* Sn3TiS7Te (P3m1): r2SCAN+rVV10 cell volume per atom 23.3 Å³ per atom
* zircon-type lutetium orthophosphate, under 6 GPa pressure: r2SCAN+SOC cell volume per atom 11.1 Å³ per atom; vs observed: LuPO4 (I41/amd) at ambient pressure: volume = 11.45 Å³/atom (diffraction)
* Ni6O5F2 (R-3m): HSE06+D3 cell volume per atom 9.5 Å³ per atom
* BST 50/50 (Fm-3m): PET-OMAD-S+D3(BJ) (machine-learned potential) cell volume per atom 11.9 Å³ per atom